Within r2SCAN+rVV10, P-3m1 CaMg2As2(10-11) on P41212 SiO2(100) is found to have a smallest cross-interface atomic separation of 1.96 Å.
Within r²SCAN, LiMgAlH6 (P42nm) is found to have a n(Al 3p) per atom summed over filled states of 2.0, a DOS-weighted average of E − E_VBM over occupied Al 3p states of -2.95 eV, a n(H 1s) per atom summed over filled states of 1.4 and a DOS-weighted average of E − E_VBM over occupied H 1s states of -2.13 eV.
Within PBEsol, L12 AgCu3 (Pm-3m) (on the lattice of PdCu3) is found to have a lowest ω_opt(Γ) (< 0 if imaginary) of 146.8 1/cm.
MgPt5 (Cmmm) (-0.75% uniaxial strain along [100]) was studied in r²SCAN, where its maximum first-shell Pt–neighbour separation r_max equals 2.883 Å.
tetragonal ZnGa2Te4(100) on top of cubic GaSb(100) was studied in r2SCAN+rVV10, where its smallest cross-interface atomic separation equals 2.59 Å.
the junction between β-Al1.5In0.25Ga0.25O3 and β-Al0.5Ga1.5O3 on a (−201) β-Al0.5Ga1.5O3 substrate was studied in a dielectric-dependent hybrid+SOC, where its CBM of β-Al0.5Ga1.5O3 relative to β-Al1.5In0.25Ga0.25O3 equals -0.672 eV, its computed band gap of β-Al1.5In0.25Ga0.25O3 equals 6.337 eV and its computed band gap of β-Al0.5Ga1.5O3 equals 5.554 eV.
Within r2SCAN+rVV10, cubic potassium hexachlorostannate (Fm-3m, No. 225) is found to have an average volume per atom of 26.8 A^3/atom. Experiment gives it a volume of 27.45 Å³/atom (diffraction).
Within r2SCAN shifted to the HSE06 gap, tetragonal Sr4NpN5 (I4, No. 79) is found to have a computed absorption threshold measured from the band-gap energy of 0.32 eV, an absorption threshold for vertical transitions at α = 10 μm⁻¹ of 3.14 eV, an optical absorption coefficient for vertical transitions at a wavelength of 589 nm of 0.00 per μm and a theoretical maximum power conversion efficiency of a 0.5 μm thick solar cell from direct absorption of 8.6 %.
Within r2SCAN+rVV10, cubic MgAl2O4(111) on top of wurtzite-derived Zn2PN3(100) is found to have an ideal work of separation of 2.62 J m⁻², a smallest cross-interface atomic separation of 1.82 Å and an interface dipole potential of -1.96 eV.
monoclinic C8H8F4I2N2 (P21/c, No. 14) was studied in r2SCAN+rVV10, where its E_hull equals 365 meV per atom, its cohesive energy (E_coh) equals 4.37 eV atom⁻¹, its density equals 2.52 g cm⁻³ and its E_form (SOC) equals -0.353 eV atom⁻¹.
A vacant Mg site in tetragonal MgZnSn2As4 (I-4, No. 82) (optimal growth conditions for forming the defect) was studied in r2SCAN+rVV10 with HSE06 band edges (remark: further charges may be stable), where its formation energy E_f of the defect with charge +1 for a Fermi level at the top of the valence band equals 1.61 eV, its formation energy E_f of the defect with charge 0 for a Fermi level at the top of the valence band equals 2.02 eV and its formation energy E_f of the defect with charge -2 for a Fermi level at the top of the valence band equals 2.76 eV.
Within HSE06+SOC, electrons in antiperovskite Ca3SnO (Pm-3m) is found to have a highest power factor normalised by the relaxation time at 300 K of 4.5 ×10¹⁰ W/(m K² s), a highest power factor normalised by the relaxation time at 600 K of 12 ×10¹⁰ W/(m K² s) and a highest power factor normalised by the relaxation time at 900 K of 21 ×10¹⁰ W/(m K² s).
Within r2SCAN+rVV10, trigonal Cs3KNa2As2 (P3m1, No. 156) is found to have an ab-plane hole mass of 4.0 m0 and a hole effective mass along the c axis of 4.3 m0.
tetragonal ScMg2Zr (P4/mmm, No. 123) was studied in r²SCAN, where its formation enthalpy equals 0.03 eV atom⁻¹.
1L-PtS2/1L-PbI2 was studied in r2SCAN+rVV10, where its binding energy per unit area equals 10.7 meV Å⁻² and its interlayer spacing equals 3.56 Å.
Within r2SCAN+rVV10, the Nb2PdSe6 bilayer (remark: this method failed a lab check: work of separation) is found to have a W_sep of 0.352 J m⁻².